DFT results

## Ti2RhCu intermetallic (P4mm)
PET-OMat-S (machine-learned potential) results
bulk modulus K: 145 GPa

## RuRh3 intermetallic (Pm-3m)
GGA-PBEsol results
bulk modulus K: 310 GPa

## beryllium zinc sulfide (BeZnS2) (P-4m2), uniaxial strain ε = -2.4% along [001]
MACE-MPA-0 (machine-learned potential) results
strain energy: 2.298 meV/atom
σ_uniaxial (tensile > 0): -1.738 GPa

## BiOAt (P4/nmm)
r²SCAN results
r2SCAN electronic dielectric constant: 8.27

## TiNb2Cd intermetallic (F-43m)
r2SCAN+rVV10 results
density ρ: 8.00 g/cm3
E_compound − E_competing phases: 186 meV/atom
E_coh: 4.80 eV/atom
total density of states (TDOS) at EF: 1.16 per eV per atom

## CrAl6 intermetallic (P312)
r²SCAN results
remark: the magnetic order is undecided
maximum on-site magnetic moment: 2.85 μ_B
μ_0M_s: 0.01 T
unsigned degree of spin polarisation at EF: 7 %

## magnesium gold antimonide (MgAu6Sb) (P4/mmm)
r2SCAN+rVV10 results
density ρ: 15.19 g/cm3
E_compound − E_competing phases: 78 meV/atom
E_coh: 3.57 eV/atom
total density of states (TDOS) at EF: 0.33 per eV per atom

## Be2In2Te5 (C2)
r²SCAN results
formation energy per atom: -0.4 eV/atom

## Co (Fm-3m), (111) facet, t_film = 6.1 Å
DFT-LDA results
remark: doubtful: it includes the strain energy of another functional's geometry
surface energy γ: 2.7 J/m^2
experiment: Co (Fm-3m): mean surface energy = 2.282 J/m² (high temperature, near melting point)

## NOCl (Pnma)
HSE06+D3 results
computed E_gap: 3.5 eV

## sinoite (Si2N2O)
r²SCAN results
me*: 0.46 m₀

## barium magnesium antimonide (BaMg2Sb2) (P-3m1), under 1.5 GPa pressure
GGA-PBEsol results
lowest optical phonon frequency at Γ (imaginary shown as negative): 72.69 cm⁻¹
directionally averaged lattice thermal conductivity κL at 300 K: 7.627 W/(m·K)
lattice thermal conductivity perpendicular to the c axis at 300 K: 7.756 W/(m·K)
phonon thermal conductivity along the c-axis at 300 K: 7.370 W/(m·K)
isotropic average of the lattice thermal conductivity tensor at 300 K in the absence of isotopic disorder: 7.784 W/(m·K)

## rock salt ScN
GGA-PBEsol results
remark: without LO-TO splitting
highest Γ-point phonon frequency: 305 cm⁻¹
experiment: ScN (Fm-3m): highest zone-centre phonon = 340.7 cm⁻¹ (film, spectroscopic ellipsometry)

## epsilon-TiH2
GGA-PBEsol results
lowest optical phonon frequency at Γ (imaginary shown as negative): 1144 cm⁻¹
phonon-limited basal-plane resistivity at 300 K: 24.57 micro-ohm cm
c-axis ρe-ph at 300 K: 22.63 micro-ohm cm
electron-phonon coupling strength λ: 0.252
300 K electron mean free path: 7.275 nm
experiment: TiH2 (Fm-3m): resistivity = 71 μΩ cm (polycrystal, 298 K, AC impedance at 10 Hz)

## BeCN2 (Cmc2_1)
AFQMC on cohesion (against r2SCAN) results
auxiliary-field quantum Monte Carlo correction to the cohesive energy: -0.09 eV/atom

## NiAs-type BaO
r²SCAN results
density ρ: 6.19 g/cm3
E_coh: 5.17 eV/atom
experiment: BaO (Fm-3m): cohesive energy = 983 kJ/mol (298 K, standard enthalpy of atomisation); BaO (halite, Fm-3m): density = 6.09 g/cm³ (calculated from molar volume)

## sodium protactinium tantalum oxide (NaPa2TaO8) (I-42m)
r2SCAN+rVV10 results
formation energy per atom: -3.4 eV/atom

## lithium calcium iron fluoride (LiCaFeF6) (P-31c)
r2SCAN+U results
formation energy per atom: -3.3 eV/atom

## cobalt oxide (CoO) (Pbca)
r2SCAN+U results
maximum on-site magnetic moment: 2.45 μ_B
μ_0M_s: 0.00 T
min(E_non-FM) − EFM: -55 meV per magnetic atom
experiment: CoO (NaCl type): ordered moment = 3.8 μB (for Co, low temperature, type 2 structure, moment 11.5 deg from [001], neutron diffraction)

## Cs2NiO3 (Cmcm)
r2SCAN+rVV10 results
density ρ: 4.79 g/cm3
E_coh: 3.77 eV/atom

## Hg2SCN (Cm)
r2SCAN+D4 results
formation energy per atom: 0.2 eV/atom

## cubic Cs3AlF6 (Fm-3m)
r²SCAN results
formation energy per atom: -3.4 eV/atom

## w-BN (P63mc), +2% biaxial strain in the (10-10) plane
non-SCC DFTB (tight binding) results
atomic volume: 7 Å³/atom
experiment: unstrained BN (F-43m): volume = 5.91 Å³/atom (diffraction)

## rutile GeO2 (P4_2/mnm)
r²SCAN results
computed minimum vertical gap between the valence and conduction bands: 2.35 eV
experiment: band gap = 4.6 eV (rutile, single crystal, spectroscopic ellipsometry)

## β-Pd2As
r2SCAN, for the best-conducting or the mean polarisation results
remark: above a zero of ε1 at 1.22 eV that is too damped to count
lowest plasmon energy ħω_p (highest-conductivity or averaged polarization): 16.61 eV

## LaScOSe2 (C2/m)
r2SCAN+rVV10 results
formation energy per atom: -2.8 eV/atom

## fcc Pt, uniaxial strain ε = +4.5% along [110]
DFT-LDA results
atomic volume: 15 Å³/atom
experiment: unstrained Pt (Fm-3m): volume = 15.09 Å³/atom (diffraction)

## Bi2Pt2O7 (Fd-3m)
r2SCAN+rVV10 results
total magnetic moment per atom: 0.0 Bohr magnetons per atom

## RhCuAl4 intermetallic (P4/mmm)
MACE-MPA-0 (machine-learned potential) results
GH: 53.33 GPa
VRH-averaged elastic modulus E: 137.8 GPa
elastic stiffness c11: 205.2 GPa
elastic stiffness c12: 42.26 GPa
elastic stiffness c13: 66.95 GPa
elastic stiffness c33: 241.0 GPa

## HgICl (Pmm2)
HSE06+D3 results
computed E_gap: 1.9 eV

## HfZrN2Se (P-6m2)
Slack's formula on r2SCAN's elastic constants results
lattice thermal conductivity estimated with the Slack equation at 300 K: 5.8 W/(m·K)

## Ni6SbTe2 (I4mm)
r²SCAN results
density ρ: 8.89 g/cm3
E_coh: 4.02 eV/atom
total density of states (TDOS) at EF: 0.63 per eV per atom